Simulation summary

Within mTASK, Al<sub>6</sub>PAs<sub>4</sub>Sb (space group No. 156) is found to have a direction-averaged hole mass m<sub>h</sub> (harmonic mean) of 0.306 m0. Experimentally, Al2O3 (R-3c) has an exciton binding of 0.13 eV (from a model of the critical points, by vacuum ultraviolet spectroscopy). Experimentally, Al2O3 (phase not stated) has a refractive index of 1.76 (at 500 nm, bulk). theta-aluminum(III) oxide (space group No. 12) was studied in HSE06+BSE, where its E<sub>B</sub> of the lowest-lying direct exciton equals 0.546 eV, its energy of the lowest optically active exciton equals 6.303 eV and its refractive index at λ = 589 nm from the Bethe–Salpeter equation equals 1.774. The (11-1) surface of Ho<sub>2</sub>Ir<sub>2</sub>Si (space group No. 15) was studied in DFT (r2SCAN), where its specific surface energy equals 1.40 J/m2. Within vdW-DF, HfFe<sub>2</sub>Ge (space group No. 225) (remark: without LO-TO splitting) is found to have a highest-frequency Γ mode without LO–TO splitting of 265 cm^-1. Within DFT (r2SCAN), Pd<sub>2</sub>InS<sub>3</sub> (space group No. 164) is found to have a plasma frequency ω<sub>p</sub> of 2.69 eV, a Fermi velocity v<sub>F</sub> (rms) of 3.70 ×10⁵ m/s, an interconnect figure of merit ρλ of 28.3 ×10⁻¹⁶ Ω m², a lowest Drude plasma frequency of 2.00 eV, an ω<sub>p</sub>,max of 2.98 eV and an electrical resistivity times electron mean free path (ρ·λ) for transport along the best axis of 23.3 ×10⁻¹⁶ Ω m². Within DFT (r2SCAN), thallium indium sulfide-III (space group No. 194) (at 300 K) is found to have a grain-interior phonon thermal conductivity parallel to a at 100 nm grain size of 1.2 W/(m·K), a phonon thermal conductivity in the b direction inside one 100 nm grain of 1.2 W/(m·K) and a lattice thermal conductivity along the c axis within a single 100 nm grain of 0.74 W/(m·K). Within DFT (r2SCAN), CoNi<sub>2</sub>Be<sub>3</sub> (space group No. 65) is found to have a Co-3d N(E<sub>F</sub>) per eV per Co atom of 0.44 and a Ni-3d N(E<sub>F</sub>) per eV per Ni atom of 0.27. Li<sub>3</sub>Sc<sub>5</sub>W<sub>12</sub>Si<sub>16</sub> (space group No. 1) was studied in DFT-PBEsol, where its magnetic moment per atom equals 0.00 Bohr magnetons per atom. W<sub>6</sub>PCl<sub>17</sub> (space group No. 5) was studied in r²SCAN+U+rVV10, where its V<sub>zz</sub>(P) equals 1.65 ×10²¹ V/m² and its EFG asymmetry parameter η at the P site equals 0.47. CsRb<sub>2</sub>NaW<sub>2</sub>S<sub>8</sub> (space group No. 164) was studied in HSE06+D3, where its V/N equals 29.1 Å3/atom. Within r²SCAN+rVV10, C<sub>3</sub>H<sub>11</sub>NO<sub>7</sub>P<sub>2</sub>Zn (space group No. 2) is found to have an elastic tensor component C<sub>11</sub> of 53.0 GPa, an elastic tensor component C<sub>12</sub> of 23.4 GPa, an elastic tensor component C<sub>13</sub> of 19.7 GPa, an elastic tensor component C<sub>22</sub> of 75.5 GPa, an elastic tensor component C<sub>23</sub> of 13.5 GPa and an elastic tensor component C<sub>33</sub> of 47.9 GPa. WRuZn (space group No. 129) was studied in DFT (r2SCAN), where its V/N equals 14.4 Å3/atom. RhSF (space group No. 156) was studied in r²SCAN+rVV10 (remark: without LO-TO splitting), where its highest-frequency Γ mode without LO–TO splitting equals 472 cm^-1. the HgZnS (Hg content 31.25%)–Ge heterointerface on Ge(110) was studied in HSE06+SOC (remark: this method failed a lab check: barrier for electrons), where its CBO (Ge − Hg<sub>0.3125</sub>Zn<sub>0.6875</sub>S) equals 0.420 eV. The (10-10) surface of Ni<sub>2</sub>CuIn<sub>2</sub> (space group No. 164) (14.3 Å film) was studied in DFT (LDA), where its D(E) averaged from about 0.2 eV below to about 0.2 eV above E<sub>F</sub> equals 0.578 states/eV per atom. cubic Laves phase CaIr<sub>2</sub> was studied in DFT-PBEsol, where its D(E) averaged from about 0.2 eV below to about 0.2 eV above E<sub>F</sub> equals 0.958 states/eV per atom. Within DFT (r2SCAN), Sc<sub>2</sub>Pt<sub>4</sub>GaGe (space group No. 38) is found to have a CIELAB lightness of 76, a color coordinate a* of -1, a CIELAB b* of 3 and a chroma in the CIE L*a*b* colour space of 3. Ta<sub>3</sub>Ag/a-Al<sub>2</sub>O<sub>3</sub> was studied in DFT (r2SCAN) (remark: a learned potential made the glass; this method failed a lab check: effective work function on HfO₂), where its Φ<sub>m</sub>,eff equals 3.871 eV. Within DFT (r2SCAN), Mg<sub>6</sub>Ir<sub>2</sub>Au (space group No. 164) is found to have a reflectivity for light of wavelength 450 nm of 53 %, a reflectivity for light of wavelength 550 nm of 52 %, a reflectivity for light of wavelength 633 nm of 56 % and a reflectivity for light of wavelength 650 nm of 57 %. P-3m1 CaZn2P2(0001) on C2/m As2Te3(100), fit 2 was studied in r²SCAN+rVV10, where its W<sub>sep</sub> equals 0.289 J/m2, its shortest interatomic distance across the interface equals 2.79 angstrom and its interfacial dipole equals 0.254 eV. Within r²SCAN+rVV10, P63/mmc Ti3SiC2(0001) on Fm-3m MgO(100), fit 2 (remark: this method failed a lab check: work of separation) is found to have a W<sub>sep</sub> of 0.897 J/m2. Ag7Zn2Sn2 (space group Cm) was studied in DFT (r2SCAN), where its Ag-4d N(E<sub>F</sub>) per eV per Ag atom equals 0.039, its Zn-3d N(E<sub>F</sub>) per eV per Zn atom equals 0.005, its Sn-5s N(E<sub>F</sub>) per eV per Sn atom equals 0.051 and its Sn-5p N(E<sub>F</sub>) per eV per Sn atom equals 0.48. Within DFT (r2SCAN), tetragonal Al₈Fe₄U (space group I4/mmm, #139) is found to have a root-mean-square displacement of U along one axis at 298 K of 0.065 angstrom, a root-mean-square displacement of Fe along one axis at 298 K of 0.065 angstrom and a root-mean-square displacement of Al along one axis at 298 K of 0.075 angstrom. Within DFT (r2SCAN), the point defect Vac<sub>S</sub><sup>×</sup> in argyrodite-type Ag<sub>7</sub>AsS<sub>6</sub> (site 12b at 0.13 0.12 0.86, S-rich) is found to have a defect formation enthalpy ΔH<sub>f</sub> of 0.72 eV.